With r2SCAN, we obtain for DyRhBi [P-62m] a volume of 22.1 Å³ per atom.

With r2SCAN, we obtain for tetragonal SrPt3As [#99] a volume of 19.4 Å³ per atom.

With r2SCAN, we obtain for rhombohedral LiFeH2 [#166] a volume of 7.6 Å³ per atom.

With r2SCAN, we obtain for Heusler LuPd2Sn a volume of 18.6 Å³ per atom. Experimentally, it has a volume of 18.34 Å³/atom (diffraction).